Computed values

[G0W0+BSE] Rb2TlPO4 (space group Imm2), cell parameters taken from K2TlPO4: Eb^exc of the direct-exciton ground state = 0.959 eV, excitation energy of the lowest-lying bright excitonic state = 5.088 eV, strong-absorption onset (α = 10 μm⁻¹) = 4.963 eV, reflectance at 589 nm = 9.442 %, refractive index n (λ = 589 nm) = 1.887
[HSE06+BSE] SiPH6F (space group R3m): Eb^exc of the direct-exciton ground state = 1.243 eV, excitation energy of the lowest-lying bright excitonic state = 5.245 eV, refractive index at λ = 589 nm from the Bethe–Salpeter equation = 1.739
[HSE06+BSE] Na2WO4 (disodium tungstate) (space group I-42m): Eb^exc of the direct-exciton ground state = 3.455 eV, excitation energy of the lowest-lying bright excitonic state = 3.343 eV, refractive index at λ = 589 nm from the Bethe–Salpeter equation = 1.638 [measured: Na2WO4 (Fd-3m): refractive index 1.679 (powder, at 589 nm, grain immersion)]